Calculated properties

* Na2MnGeO4 [Pc, monoclinic]: r2SCAN+rVV10 volume 13.6 Å³ per atom
* L21 Rh2CuSn: r2SCAN volume 14.6 Å³ per atom [observed: volume 14.51 Å³/atom (diffraction)]
* CsMnAs [P4/nmm, tetragonal]: PBE density 3.85 g/cm³, energy above competing phases -41 meV/atom, cohesive energy 2.88 eV/atom, states at Fermi level 0.45 per eV per atom
* LiHg2TiF6 [C2, monoclinic]: r2SCAN+U density 5.91 g/cm³, energy above competing phases -4 meV/atom, states at Fermi level 0.04 per eV per atom
* WSeTe, two-dimensional crystal: optB86b-vdW computed band gap 1.43 eV
* BiBrF2 [P21/m]: r2SCAN+rVV10 volume 18.2 Å³ per atom
* Mn2NiSi6 [Pmmm, orthorhombic]: r2SCAN bulk modulus 185 GPa
* Ru2ZrSn [Fm-3m, cubic]: HSE06 computed band gap 0.48 eV
* LuZr2B6 [R-3m, rhombohedral]: PET-OMAD-S (machine-learned potential) bulk modulus 229 GPa
* Li6Mg5In4Cl20 [I4/mmm, tetragonal]: r2SCAN+rVV10 formation energy -1.89 eV per atom
* ScZrI4 [Cm, monoclinic]: r2SCAN+rVV10 largest atomic moment 0.89 μB, magnetisation 0.00 T, lead of parallel spins over the best other order -144 meV per magnetic atom
* BaFeO3 [Cm, monoclinic]: r2SCAN+U density 5.97 g/cm³, energy above competing phases 11 meV/atom [observed: BaFeO3 (perovskite type): density 6.303 g/cm³ (X-ray cell volume)]
* alpha-lithium iodate: GW (G0W0@PBE) computed smallest direct gap 5.582 eV
* praseodymium orthogallate (PrGaO3) [R-3c, rhombohedral]: r2SCAN density 7.38 g/cm³, energy above competing phases 7 meV/atom [observed: PrGaO3 (perovskite, Pnma): density 7.399 g/cm³ (from unit-cell volume)]
* A15 Zr3Au [Pm-3n, cubic]: PBEsol density of states within about 0.2 eV of the Fermi level 1.073 states/eV per atom, shear modulus (Hill average) 59.73 GPa, Young's modulus (Hill average) 155.3 GPa, elastic constant C11 241.8 GPa, elastic constant C12 73.49 GPa, elastic constant C44 47.34 GPa
* BaSr4CaO6 [C2/m]: a calculation of effective masses (r2SCAN on HSE06's structure, without spin-orbit coupling) mean hole mass in r2SCAN 2.03 mₑ, density-of-states mass of the electrons 0.77 mₑ, electron mass in the lightest direction 0.43 mₑ, electron mass in the heaviest direction 0.86 mₑ, electrons' distance to the next band at their edge 1.73 eV, density-of-states mass of the holes 3.93 mₑ
* phosphorus in Al4Ga32N36: HSE06 with charge correction, and PBE+U band edges corrected to HSE06 level above the valence edge 0.3541 eV, luminescence energy 2.87 eV
* MgMnF4 [Pnc2]: r2SCAN+U+rVV10 volume 11.7 Å³ per atom
* EuGa2 [P6/mmm]: PBE largest atomic moment 6.76 μB, magnetisation 1.13 T, size of the spin polarisation at Fermi level 51 %, lead of parallel spins over the best other order 2 meV per magnetic atom
* NbRuRhCu [P4mm, tetragonal], in the unit cell of NbRuRhAl: WC computed band gap 0.00 eV
* CaAs2O6 [P-31m]: PBEsol lowest optical phonon at the zone centre (negative if imaginary) 188.9 cm⁻¹, mean lattice thermal conductivity at 300 K 15.00 W/(m K), lattice thermal conductivity across the c axis at 300 K 19.16 W/(m K), lattice thermal conductivity along the c axis at 300 K 6.688 W/(m K), mean lattice thermal conductivity at 300 K with a single isotope of each element 15.12 W/(m K)
* ordered Ba0.5Ca0.5H2 [Pmc21, orthorhombic]: the Bethe-Salpeter equation (on r2SCAN's bands) binding energy of the lowest singlet exciton by the Bethe-Salpeter equation 0.598 eV, height of the lowest singlet exciton above the lowest triplet 234.5 meV
* LiCuTe [F-43m]: r2SCAN density 5.48 g/cm³, energy above competing phases 70 meV/atom, cohesive energy 3.14 eV/atom
* WMoVS6 [Cm], sheet, 2 layers: rev-vdW-DF2 cleavage energy 0.44 J/m²
* Li4CrN3 [C2/m, monoclinic]: Slack's formula on r2SCAN's elastic constants lattice thermal conductivity at 300 K by Slack's formula 5.6 W/(m K)
* LiBaIn4 [Pmma, orthorhombic]: r2SCAN computed band gap 0.00 eV
* SrPbO2 [P21/m, monoclinic]: HSE06 computed band gap 3.16 eV
* NaBiTc2O6 [Pmc21, orthorhombic]: r2SCAN net magnetic moment 0.00 μB per atom
* Li8Pb3 [R-3m, rhombohedral]: r2SCAN bulk modulus 27 GPa
* Re2Cu8Al5 [P-3m1, trigonal]: r2SCAN+rVV10 highest plasma frequency of any direction 5.42 eV, difference between the highest and the lowest plasma frequency 1.31 eV
* Nd5Fe4Ni15B6 [P6/mmm]: r2SCAN formation energy -0.31 eV per atom
* ZnBr3Cl [P3112]: r2SCAN+rVV10 density 3.66 g/cm³, cohesive energy 2.15 eV/atom